With HSE, we obtain for MgTi2O10P2 [P21/c] a calculated bandgap energy of 5.07 eV. In experiments on MgTi2O10P2 (P21/c), the band gap is 3.37 eV (powder, diffuse reflectance).